Computed values

Task: estimate the GGA-PBE result for niobium monophosphide (I41md) (-3% biaxial strain in (001), no Poisson relaxation).
Answer: lowest zone-centre optic mode frequency (negative when imaginary) 189.4 cm⁻¹

Task: estimate the r²SCAN result for Rh2Sn3 (P-3m1).
Answer: volume 19.6 Å^3/atom

Task: estimate the SevenNet-0 (machine-learned potential) result for Pt2NiCu3 (Cm) (-2% (001) biaxial strain).
Answer: elastic strain energy 11.50 meV/atom and mean in-plane normal stress in the tension-positive convention -7.474 GPa

Q: What does r2SCAN+rVV10 give for Bi2Th3O7Se2 (R-3m)?
A: The mass per unit volume is 9.03 g/cm³, the signed distance to the hull of all other phases (positive above) is 28 meV/atom and the E_coh is 6.52 eV/atom.

Task: estimate the HSE result for CsTcBr3 (Pm-3m).
Answer: theoretical Eg^dir 2.99 eV and mass per unit volume 4.55 g/cm³

Task: estimate the r²SCAN result for Zr2CB (P-3m1).
Answer: lowest zone-centre optic mode frequency (negative when imaginary) 209.1 cm⁻¹

Q: What does GGA-PBE give for Zr3MoN4 (P-6m2)?
A: The enthalpy of formation is -1.26 eV/atom.

Q: What does r2SCAN+rVV10 give for LuAl3Se6 (P622)?
A: The total magnetic moment per atom is 0.00 μ_B/atom.

Q: What does GGA-PBEsol give for alpha-lithium metagallate (R-3m)?
A: The elastic stiffness constant C33 is 212.5 GPa, the elastic stiffness constant C44 is 53.46 GPa, the Poisson's ratio (Voigt–Reuss–Hill average) is 0.246, the polycrystalline longitudinal sound velocity is 6.912 km s⁻¹, the speed of sound (shear waves, polycrystal) is 4.012 km s⁻¹ and the Debye temperature ΘD from the average sound velocity is 641.2 K.
Experiment gives LiGaO2 (orthorhombic, class 2mm, Pna21) a transverse speed of sound of 3500 m/s (piezoelectrically stiffened shear mode v4D).

Q: What does r2SCAN+rVV10 give for K2NbI4F2 (I4/mmm)?
A: The total magnetic moment per atom is 0.00 μ_B/atom.

Q: What does r²SCAN give for Cs2AgPSe4 (C2)?
A: The ε∞ (r2SCAN) is 4.38.

Task: estimate the GGA-PBEsol result for hcp Ag (P63/mmc) (+2% uniaxial strain along [1-100]).
Answer: lowest zone-centre optic mode frequency (negative when imaginary) 70.64 cm⁻¹, electron-phonon mass enhancement parameter λ 0.144 and electronic mean free path at T = 300 K 43.48 nm
Experiment gives unstrained Ag (Fm-3m) an electron–phonon coupling constant of 0.11 (tunnelling).

Task: estimate the HSE result for BaY2NiO5 (P4/mbm).
Answer: theoretical bandgap 4.42 eV
When BaY2NiO5 (Immm) is measured, the band gap is 2.3 eV (photoemission and inverse photoemission).

Q: What does r²SCAN give for InB3N4 (P-43m)?
A: The effective mass of electrons is 0.84 m₀.

Task: estimate the GGA-PBE result for AuCu3-type Pt3Lu.
Answer: DOS within ~0.2 eV of EF 0.735 states/eV per atom and average Fermi velocity 3.805 10⁵ m/s

Task: estimate the r²SCAN result for FeCo2Be (P4/mmm).
Answer: compression modulus 203 GPa